Calculated properties

We ran DFT-r2SCAN on Sr2Pd3PtAs4 in P-4m2 and found that its calculated density is 8.21 g/cm^3.

We ran DFT-r2SCAN on Ba2SrAg in P4/mmm and found that its cell volume per atom is 47.1 Å³ per atom.

We ran r2SCAN+rVV10 on Eu6In2NH in Fm-3m and found that its cell volume per atom is 26.0 Å³ per atom.

We ran DFT-r2SCAN on Sc3RhPdGa3Ge in P-6 and found that its ρλ product along the least favorable axis is 32.1 ×10⁻¹⁶ Ω m².

We ran SCAN+rVV10 on Sn2AlNbO6 in Pmm2 (remark: doubtful) and found that its electron effective mass is 0.96 mₑ.

When holes in CaZn2N2 in P-3m1 is calculated with HSE06 with spin–orbit coupling, the S at carrier concentration 1e+18 cm⁻³ and T = 900 K is 703 uV/K, the S at carrier concentration 1e+19 cm⁻³ and T = 900 K is 505 uV/K, the S at carrier concentration 1e+20 cm⁻³ and T = 900 K is 312 uV/K and the S at carrier concentration 1e+21 cm⁻³ and T = 900 K is 148 uV/K.

When In3Al2N2P3 in R3m (+1.2% uniaxial strain along [1-100]) is calculated with PET-OMAD-S (machine-learned potential), the min. optical phonon freq. at Γ (imag. as negative) is 38.62 1/cm.

We ran DFT-r2SCAN on the (0001) facet of divanadium carbide (V2C) in P-3m1 and found that its γ_surf is 2.96 J m⁻².

When the (110) surface of FeF3 in Pm-3m (ending in half a plane of FeF over 2 F) is calculated with r2SCAN+U, the out-of-plane displacement of outer iron atoms (positive away from the slab centre) is -1.01 Å and the out-of-plane displacement of outer fluorine atoms (positive away from the slab centre) is 0.74 Å.

When CuAl2-type iron digermanide is calculated with B3LYP, the cell volume per atom is 15.6 Å³ per atom.

When an O_i center in NiAs-type barium oxide in P63/mmc is calculated with r2SCAN with HSE06 band edges, the emission linewidth at 300 K for electron capture by the -1 charge state is 0.72 eV.

We ran DFT-HSE06 on an O_P center in Cd2Ge2As3P in C2 and found that its E(+1/-1) - E_VBM is 0.60 eV and its E_CBM - E(+1/-1) is 0.22 eV.

We ran DFT-r2SCAN on Sc2ZrTiP4 in P2/m and found that its 3d-projected local density of states at the Fermi level per eV per scandium atom is 0.38, its 4d-projected local density of states at the Fermi level per eV per zirconium atom is 0.73, its 3d-projected local density of states at the Fermi level per eV per titanium atom is 1.60 and its 3p-projected local density of states at the Fermi level per eV per phosphorus atom is 0.12.

We ran DFT-r2SCAN on Na3NbOF6 in P212121 and found that its average Bader charge of Na is 0.91 e, its average Bader charge of Nb is 2.99 e, its average Bader charge of O is -1.07 e and its average Bader charge of F is -0.78 e.

When Im-3m Mo(110) on Fdd2 PdF4(010) is calculated with r2SCAN+rVV10 with HSE06 band edges (remark: this method failed a lab check: a barrier's change between two metals on one substrate), the n-type Schottky barrier is 0.989 eV and the p-type Schottky barrier is 1.97 eV.

When a V_Ga center in AgZn2GaSe4 in I-42m is calculated with r2SCAN with HSE06 band edges (remark: further charges may be stable), the 0–0 transition energy for electron capture starting from charge state 0 is 1.23 eV, the relaxation energy for electron capture in charge state 0 is 1.61 eV, the mean energy of the phonons coupled to electron capture by a center of charge 0 is 18 meV, the HR factor S, lower limit (e⁻ capture, charge state 0) is 89.5 and the classical barrier for nonradiative electron capture in the 0 charge state is 0.02 eV.

We ran r2SCAN with spin–orbit coupling on holes in beta-sodium gallate and found that its maximum power factor per unit relaxation time (PF/τ) at 300 K is 13 ×10¹⁰ W/(m K² s), its maximum power factor per unit relaxation time (PF/τ) at 600 K is 16 ×10¹⁰ W/(m K² s) and its maximum power factor per unit relaxation time (PF/τ) at 900 K is 15 ×10¹⁰ W/(m K² s).

When interstitial H next to interstitial H in CaF2 in Fm-3m is calculated with DFT-HSE06, the E(+2/0) - E_VBM is 3.95 eV, the E_CBM - E(+2/0) is 5.51 eV, the E(0/-2) - E_VBM is 7.98 eV and the E_CBM - E(0/-2) is 1.47 eV.

When BaZn2Ga in Amm2 is calculated with DFT-r2SCAN, the reflectivity at 450 nm is 55 %, the reflectivity at 550 nm is 50 %, the reflectivity at 633 nm is 53 % and the reflectivity at 650 nm is 53 %.

When Tl3TaSe3S in R3m is calculated with r2SCAN+rVV10, the electron effective mass is 0.85 mₑ.

We ran DFT-r2SCAN on ZnSi in P21/m and found that its average DOS within approximately ±0.2 eV of the Fermi level is 0.193 states/eV per atom, its isotropically averaged Drude plasma energy is 4.550 eV and its product of resistivity and electron mean free path, averaged over directions is 21.89 10⁻¹⁶ Ω m².

We ran DFT-r2SCAN on CrFeGe in P-3m1 and found that its average spin moment per Fe atom including induced moments is 1.43 μB.

We ran DFT-HSE06 on Ba4CaTe5 in I4/mmm (+0.8% biaxial strain in the (110) plane) and found that its perpendicular strain ε⊥ along the (110) normal is -0.226 %.

When melilite-type Sr2ZnGe2O7 is calculated with GW (G0W0 from r2SCAN), the calculated Eg (direct) is 6.07 eV, the Z(VBM) is 0.79, the renormalisation factor Z at the conduction-band minimum is 0.85, the calculated fundamental gap including spin–orbit effects is 6.07 eV and the calculated Eg^dir (with SOC) is 6.07 eV. Experiment gives it a band gap of 4.31 eV (powder, 295 K, diffuse reflectance).

When copper(III) oxide (Cu2O3) in Fdd2 is calculated with DFT-r2SCAN, the frequency of the strongest IR mode is 623 1/cm, the highest infrared intensity among the vibrational modes is 423 km/mol, the total IR intensity is 1142 km/mol and the frequency of the highest polar LO mode is 657 1/cm.

When electron carriers in Ba(NH3)(BH4)2 in Pnma is calculated with HSE06 with spin–orbit coupling, the S at carrier concentration 1e+18 cm⁻³ and T = 600 K is -729 uV/K, the S at carrier concentration 1e+19 cm⁻³ and T = 600 K is -530 uV/K, the S at carrier concentration 1e+20 cm⁻³ and T = 600 K is -332 uV/K and the S at carrier concentration 1e+21 cm⁻³ and T = 600 K is -133 uV/K.

We ran AM05 on Ag2MgGeS2Se2 in Fmm2 (remark: doubtful) and found that its harmonic average of the effective mass of holes over crystal directions is 0.232 mₑ.

We ran r2SCAN with spin–orbit coupling on electrons in Ag2CdGeTe4 in I-4 (remark: The undoped crystal's own electrons and holes change the coefficient by 10 μV/K or more up to 10¹⁸ per cm³ at 600 K and up to 10¹⁹ at 900 K, and the second set's often at heavier doping and lower temperature too. Those values hang on the gap, and on giving electrons and holes the same relaxation time. r2SCAN usually makes a gap too narrow. HSE06 gives these bands a gap of 0.61 eV) and found that its maximum power factor per unit relaxation time (PF/τ) at 300 K is 4.2 ×10¹⁰ W/(m K² s), its maximum power factor per unit relaxation time (PF/τ) at 600 K is 12 ×10¹⁰ W/(m K² s) and its maximum power factor per unit relaxation time (PF/τ) at 900 K is 21 ×10¹⁰ W/(m K² s).

We ran HSE06 with spin–orbit coupling on holes in Sr2InTaO6 in Fm-3m and found that its S at carrier concentration 1e+18 cm⁻³ and T = 900 K is 865 uV/K, its S at carrier concentration 1e+19 cm⁻³ and T = 900 K is 666 uV/K, its S at carrier concentration 1e+20 cm⁻³ and T = 900 K is 468 uV/K and its S at carrier concentration 1e+21 cm⁻³ and T = 900 K is 271 uV/K.

When Ag2HgGeS4 in I-4 is calculated with DFT-HSE06, the calculated smallest valence-to-conduction band gap at the same k-point is 1.576 eV.

We ran the study of a defect (r2SCAN, along one configuration coordinate) on a C_N center in β-silicon nitride in P63/m and found that its total Huang-Rhys (HR) factor of the defect centre is 8.9 and its width of the acceptor-related luminescence band at room temperature is 0.663 eV.

We ran DFT-r2SCAN on hcp scandium and found that its calculated density is 2.997 g/cm^3, its mean nearest-neighbour distance is 3.230 Å, its unit cell dimension a is 3.329 Å, its cell parameter along the c axis is 5.191 Å and its mean interatomic distance between scandium and its 12 nearest neighbouring atoms is 3.279 Å. Experimentally, Sc (P63/mmc) has a density of 2.99 g/cm³ (hexagonal, 298 K) and a = 3.31, c = 5.28 Å (hexagonal).